Computed values

LuCoC₂ (space group Amm2), [001], [010] shear strain component = +1.5% / HSE06 / calculated energy gap 0.00 eV [measured: unstrained LuCoC2 (Amm2): band gap 0 eV (a metal, no gap)]
SrZrSi₂O₇ (space group C2) / HSEsol / calculated energy gap 6.41 eV
Li3GaSiO5 (space group Pna21), start: r²SCAN / GW (G0W0@r²SCAN) / calculated energy gap 7.34 eV
Cs₃TmY₂S₆ (space group C2/m) / HSE06 (remark: 4f levels left out) / calculated energy gap 3.04 eV